At the PET-OMat-S (machine-learned potential) level, monoclinic Ta2CrMn2Fe (space group C2/m, No. 12) shows a bulk modulus of 206 GPa.

According to DFT-r2SCAN, Hf4ZrN6 (space group Cmcm) has a bulk modulus of 242 GPa.

At the DFT-r2SCAN level, Ca6IrZn (space group Amm2) shows a bulk modulus of 26 GPa.

According to DFT-r2SCAN, DyGa3 (space group Pm-3m) has a bulk modulus of 75 GPa.

According to DFT-PBEsol, cubic CoPdZn2 (space group Fm-3m, No. 225) has a bulk modulus of 177 GPa.

At the MACE-MPA-0 (machine-learned potential) level, rhombohedral Hf3W2C2N3 (space group R3m, No. 160) shows a bulk modulus of 276 GPa.

At the DFT-PBEsol level, alpha-boron (space group R-3m, No. 166) (at 7.5 GPa) shows a bulk modulus of 246 GPa. Experiment gives B (phase not stated) at ambient pressure a bulk modulus of 187 GPa.

According to DFT-r2SCAN, tetragonal Ba2AgAu3Ge4 (space group P-4m2, No. 115) has a bulk modulus of 73 GPa.

At the DFT-PBEsol level, NaAlHfO4 (space group I-4) shows a bulk modulus of 39 GPa.

At the DFT-r2SCAN level, orthorhombic Nb6Mo5Al (space group Immm, No. 71) shows a bulk modulus of 210 GPa.

At the DFT-r2SCAN level, V3AsN (space group Cmcm) shows a bulk modulus of 158 GPa.

At the r²SCAN+U level, HoCu3CrTi3O12 (space group R-3) shows a bulk modulus of 230 GPa.

At the DFT-PBEsol level, hexagonal Zr3AsTe3 (space group P6_3/m, No. 176) shows a bulk modulus of 53 GPa.

According to r²SCAN+rVV10, triclinic K2MgMo2O8·2H2O (space group P-1, No. 2) has a bulk modulus of 40 GPa.

According to DFT-PBEsol, orthorhombic Cs2HgIBr3 (space group Immm, No. 71) has a bulk modulus of 15 GPa.

At the DFT-r2SCAN level, hexagonal chromium diboride (space group P6_3/mmc, No. 194) shows a bulk modulus of 278 GPa. Experimentally, CrB2 (P6/mmm) has a bulk modulus of 240.2 GPa (single crystal, 300 K, rectangular parallelepiped resonance).

According to DFT-r2SCAN, monoclinic HfMoZr4N6 (space group Pm, No. 6) has a bulk modulus of 271 GPa.

At the DFT-r2SCAN level, cubic Ta2Rh6B (space group Fm-3m, No. 225) shows a bulk modulus of 279 GPa.

According to r²SCAN+rVV10, monoclinic Rb2Mg3Te4 (space group Pm, No. 6) has a bulk modulus of 20 GPa.

At the DFT-r2SCAN level, monoclinic LaBiO3 (space group P2_1/c, No. 14) shows a bulk modulus of 54 GPa.

According to DFT-r2SCAN, LaAgTe2 (space group P3m1) has a bulk modulus of 42 GPa.

At the r²SCAN+rVV10 level, C3H5ClN2O (space group P21/c) shows a bulk modulus of 18 GPa.

According to r²SCAN+U, orthorhombic Fe2GeO5 (space group Cmcm, No. 63) has a bulk modulus of 196 GPa.

According to DFT-r2SCAN, Tl4UO5 (space group I4/m) has a bulk modulus of 41 GPa.

At the DFT-r2SCAN level, rhombohedral Sc4PdGaAl2 (space group R-3m, No. 166) shows a bulk modulus of 90 GPa.

According to DFT-PBEsol, Hf3Zr3Ru4Ir2 (space group P4/mmm) (1 + 1 superlattice) has a bulk modulus of 208 GPa.

According to DFT-r2SCAN, hexagonal LaAgO2 (space group P6_3/mmc, No. 194) has a bulk modulus of 99 GPa.

At the r²SCAN+rVV10 level, monoclinic CuTeSeI (space group P2_1/c, No. 14) shows a bulk modulus of 19 GPa.

According to DFT-r2SCAN, tetragonal Cu9Ga2Ge (space group P4/mmm, No. 123) has a bulk modulus of 147 GPa.

According to r²SCAN+rVV10, Sr2GaSbP (space group P21/m) has a bulk modulus of 36 GPa.

According to DFT-r2SCAN, monoclinic La4IrAu2 (space group C2/m, No. 12) has a bulk modulus of 47 GPa.

According to r²SCAN+rVV10, monoclinic Sc4GeBiTe2 (space group P2/m, No. 10) has a bulk modulus of 70 GPa.